DFT results

As measured, BaGe2 (I41/amd) has a volume of 27.93 Å³/atom (diffraction). When BaGe2 [P-3m1] is calculated with PBEsol, the V/N is 26.9 Å^3/atom.
We ran r2SCAN on Al2 O4 Rb1 Tl1 [R3] and found that its V/N is 15.2 Å^3/atom.
Experimentally, unstrained Fe3Ge (P63/mmc) has a volume of 12.21 Å³/atom (diffraction). When D019 Fe3Ge [P63/mmc] (+2.4% uniaxial strain along [0001]) is calculated with PET-OMat-S (machine-learned potential), the V/N is 12.1 Å^3/atom.
When Al1 Ca1 Cd3 [I4mm] (at 2 GPa) is calculated with MACE-MPA-0 (machine-learned potential), the V/N is 23.6 Å^3/atom.
We ran r2SCAN on Cu2 O7 Sr2 Y2 [Ima2] and found that its V/N is 13.5 Å^3/atom.
When RbTlAg2Te2 [Pnnm] (P2/m order with 75% unlike pairs) is calculated with r2SCAN, the V/N is 32.5 Å^3/atom.
When Ba7 Li2 O40 P12 Pb2 (P-1) is measured, the volume is 14.33 Å³/atom (296 K, diffraction). When Ba7 Li2 O40 P12 Pb2 [P1̄] is calculated with vdW-DF-cx, the V/N is 13.9 Å^3/atom.
When Ag1 Br1 Cl2 Rb1 [P4/mmm] is calculated with r2SCAN+rVV10, the V/N is 27.2 Å^3/atom.